{"compound": "orthorhombic TaReSi", "space_group": "Ima2, orthorhombic", "method": "r2SCAN", "B_0 [GPa]": 273}
{"compound": "trigonal AuCuAl2", "space_group": "P3m1, trigonal", "method": "PET-MAD-S 1.6 (machine-learned potential)", "B_0 [GPa]": 104}
{"compound": "BaPa2VN5", "space_group": "Immm", "method": "r2SCAN", "B_0 [GPa]": 185}
{"compound": "cubic Sc6ZnAlO2", "space_group": "Fm-3m, cubic", "method": "r2SCAN", "B_0 [GPa]": 110}
{"compound": "cubic Li", "space_group": "Im-3m, cubic", "system": "external pressure of 2 GPa", "lab value": "Li (Im-3m) at ambient pressure: bulk modulus = 11.1 GPa (293 K)", "method": "PBE", "B_0 [GPa]": 20}
{"compound": "In2Ga2SbAs3", "space_group": "R3m", "method": "PET-OMat-S (machine-learned potential)", "B_0 [GPa]": 47}
{"compound": "tetragonal GdCoIrSi2", "space_group": "I-4m2, tetragonal", "method": "r2SCAN", "B_0 [GPa]": 166}
{"compound": "trigonal Hf2VN3", "space_group": "P-3m1, trigonal", "method": "PET-MAD-S 1.6 (machine-learned potential)", "B_0 [GPa]": 247}
{"compound": "Mg3CdO4", "space_group": "Pm-3m", "method": "PET-OMAD-S (machine-learned potential)", "B_0 [GPa]": 153}
{"compound": "alpha-KHF2", "space_group": "I4/mcm, tetragonal", "lab value": "bulk modulus = 25.1 GPa (powder)", "method": "PET-OMAD-S (machine-learned potential)", "B_0 [GPa]": 28}
{"compound": "tetragonal ordered Ti0.5Hf0.5C", "space_group": "P4/mmm, tetragonal", "method": "PET-OMAD-S (machine-learned potential)", "B_0 [GPa]": 248}
{"compound": "cubic GaB3P4", "space_group": "P-43m, cubic", "method": "PET-OMAD-S (machine-learned potential)", "B_0 [GPa]": 136}
{"compound": "monoclinic ordered Cd0.25Zn0.75O", "space_group": "Cm, monoclinic", "method": "PBEsol", "B_0 [GPa]": 130}
{"compound": "hexagonal Ru3Ni", "space_group": "P-6m2, hexagonal", "method": "PBEsol", "B_0 [GPa]": 307}
{"compound": "trigonal Co2IrAl3", "space_group": "P-3m1, trigonal", "method": "PET-OMAD-S (machine-learned potential)", "B_0 [GPa]": 196}
{"compound": "cubic MgAgBi", "space_group": "F-43m, cubic", "method": "PET-OMAD-S (machine-learned potential)", "B_0 [GPa]": 53}
{"compound": "tetragonal PrSF", "space_group": "P4/nmm, tetragonal", "method": "PBE", "B_0 [GPa]": 96}
{"compound": "trigonal ordered InP0.5Sb0.5", "space_group": "P3m1, trigonal", "method": "PET-OMAD-S (machine-learned potential)", "B_0 [GPa]": 50}
{"compound": "orthorhombic VWN2", "space_group": "Imm2, orthorhombic", "method": "PET-OMat-S (machine-learned potential)", "B_0 [GPa]": 364}
{"compound": "cubic ordered SrSe0.75S0.25", "space_group": "Pm-3m, cubic", "method": "PBEsol", "B_0 [GPa]": 47}
{"compound": "full-Heusler LuPd2Pb", "method": "PET-OMAD-S (machine-learned potential)", "B_0 [GPa]": 106}
{"compound": "tetragonal ordered HgTe0.5S0.5", "space_group": "P-4m2, tetragonal", "method": "PBEsol", "B_0 [GPa]": 49}
{"compound": "tetragonal Ru2ZnB2", "space_group": "I41/amd, tetragonal", "method": "r2SCAN", "B_0 [GPa]": 213}
{"compound": "rhombohedral ZnAl2Ir2O7", "space_group": "R3m, rhombohedral", "method": "r2SCAN", "B_0 [GPa]": 236}